formula	space group	case	theory	remark	result	observed
orthorhombic LaCoAg	Pmma	-	r²SCAN	-	Co NQCC (absolute value) 10.9 MHz; highest NQR transition frequency for Co 2.33 MHz; V_zz(Ag) -8.89 ×10²¹ V/m²; quadrupole asymmetry parameter for silver 0.99	-
orthorhombic Fe5B6	Cmmm	u: 6.6, j: 0.41, double counting: fixed, bands: pbesol, kelvin: 600	PBEsol+DMFT at 600 K with U = 6.6 eV, J = 0.41 eV and a fixed double counting	-	smaller of the magnetic-ion shares of the valence and conduction band edge states in DMFT, taken as 0 when no gap exists or a wide band sets it 0.00 %	-
rhombohedral ScPt	R-3m	-	r²SCAN	-	ΔH_f -1.01 eV per atom	ScPt (Pm-3m): formation enthalpy = -209.6 kJ/mol
monoclinic KNbS6	Cc	-	r²SCAN	-	density of states effective mass for electrons 10 m0; effective density of states in the conduction band at 300 K 8.3e+20 per cm³; E_CB2 − E_CB1 0.08 eV; valence-band hole effective mass 4.3 m0; density-of-states mass m_d* for holes 6.1 m0; N_v at 300 K 3.7e+20 per cm³	-
monoclinic K5PaS5	C2/m	-	r2SCAN+rVV10 shifted to the HSE06 gap	-	a-axis refractive index at 589 nm 2.06; index of refraction at 589 nm for light polarized perpendicular to the ab-plane 2.08; refractive index n along [010] at λ = 589 nm 2.10	-
tetragonal Ba2Ti2Fe2As4O	I4/mmm	-	r²SCAN	-	Ba 5d PDOS at E_F (states/eV/Ba atom) 0.12; Ti 3d PDOS at E_F (states/eV/Ti atom) 1.35; Fe 3d PDOS at E_F (states/eV/Fe atom) 0.25; As 4s PDOS at E_F (states/eV/As atom) 0.010; As 4p PDOS at E_F (states/eV/As atom) 0.12; O 2p PDOS at E_F (states/eV/O atom) 0.063	-
AcIrAsO	P4/nmm	-	r²SCAN	-	computed electronic band gap 0.00 eV	-
monoclinic ZnNiF5	C2/c	-	r2SCAN+U shifted to the HSE06 gap	-	zero-frequency electronic refractive index 1.76; ion-clamped dielectric constant 3.08; n(589 nm) 1.84; double refraction at long wavelengths 0.372; optical anisotropy Δn (589 nm) 0.479; Abbe number 11	-
rhombohedral Li4F3	R-3m	-	r2SCAN+rVV10	-	exfoliation energy normalised by in-plane area 135.1 meV Å⁻²	-
monoclinic C18H20N2	P2_1/c	-	r2SCAN+SOC	-	spin splitting ΔE_VB 0.00 meV; valence-band spin-splitting constant 0.00 eV Å; conduction-band spin splitting Δ_c 0.00 meV; spin-splitting parameter α of the conduction band 0.00 eV Å	-
CaCuGe2O6	P21/c	at 600 K	r²SCAN	-	lattice thermal conductivity along the a axis within a single 100 nm grain 1.8 W/(m·K); κ_L ∥ b (within one 100 nm grain) 1.8 W/(m·K); κ_L ∥ c (within one 100 nm grain) 2.2 W/(m·K)	-
tetragonal ZnNiP	I4/mmm	-	GGA-PBEsol	-	volume per atom 12.8 A^3/atom	-
tetragonal TaFeIr2	P4/mmm	-	r²SCAN	-	Ta 5d PDOS at E_F (states/eV/Ta atom) 0.31; Fe 3d PDOS at E_F (states/eV/Fe atom) 0.43; Ir 5d PDOS at E_F (states/eV/Ir atom) 0.29	-
monoclinic Sr6IrIn2	P2_1/c	-	r²SCAN	-	highest NQR transition frequency for In 15.5 MHz	-
P-4m2 Ga2AsP(112) [zincblende (110)]/P-4m2 AlInP2(100) [zincblende (110)], lattice match 4	-	-	r2SCAN+rVV10	-	interfacial work of separation 2.02 J/m²; closest atomic contact across the interface 2.36 Å; interface dipole energy 0.00 eV	-
Hf2TiNi4As4	Pm	-	r²SCAN	-	Hf 5d PDOS at E_F (states/eV/Hf atom) 0.19; Ti 3d PDOS at E_F (states/eV/Ti atom) 0.36; Ni 3d PDOS at E_F (states/eV/Ni atom) 0.15; As 4s PDOS at E_F (states/eV/As atom) 0.005; As 4p PDOS at E_F (states/eV/As atom) 0.062	-
tetragonal NbPtSi2	P4/nmm	using the NbNiSi2 cell parameters	PET-OMat-S (machine-learned potential)	-	frequency of the lowest Γ-point optical mode (negative values denote imaginary frequencies) -43.02 cm^-1	-
monoclinic ordered CuInTe1.5S0.5	C2	lithium interstitial defect	a hydrogen-like model (on r2SCAN+rVV10's band mass)	a hydrogen-like estimate	donor ionisation energy E_C − E_D calculated with HSE06 0.01 eV; HSE06 trap depth of the deepest defect level, relative to the nearest band edge 0.01 eV	-
rhombohedral ordered MnS0.2Se0.6Te0.2	R3m	using the Zn5SSe3Te cell parameters	SevenNet-l3i5 (machine-learned potential)	-	frequency of the lowest Γ-point optical mode (negative values denote imaginary frequencies) 20.18 cm^-1	-
AgCuS	Pnma	-	r2SCAN+SOC	The undoped crystal's own electrons and holes change the coefficient by 10 μV/K or more up to 10¹⁸ per cm³ at 600 K and up to 10¹⁹ at 900 K, and the second set's often at heavier doping and lower temperature too. Those values, of which some even have their sign reversed, hang on the gap, and on giving electrons and holes the same relaxation time. r2SCAN usually makes a gap too narrow	Seebeck coefficient S_c of the undoped material at 300 K 82 μV/K; Seebeck coefficient S_c of the undoped material at 600 K 35 μV/K; Seebeck coefficient S_c of the undoped material at 900 K 50 μV/K	-
monoclinic MnFe	C2/m	-	r²SCAN	-	V_zz(Mn) -1.15 ×10²¹ V/m²; quadrupole asymmetry parameter for manganese 0.37; Mn NQCC (absolute value) 9.17 MHz; highest NQR transition frequency for Mn 2.68 MHz; V_zz(Fe) -1.26 ×10²¹ V/m²; quadrupole asymmetry parameter for iron 0.07	-
monoclinic AlCl4	C2/m	-	r2SCAN+SOC	-	spin splitting ΔE_VB 0.00 meV; valence-band spin-splitting constant 0.00 eV Å; conduction-band spin splitting Δ_c 0.00 meV; spin-splitting parameter α of the conduction band 0.00 eV Å	-
triclinic Ce4C4Br3	P-1	-	r²SCAN	-	net magnetization 0.00 μ_B/atom	-
hexagonal KAs4O6Cl	P6/mmm	-	PET-OMat-S (machine-learned potential)	-	volume per atom 19.1 A^3/atom	volume = 17.68 Å³/atom (diffraction)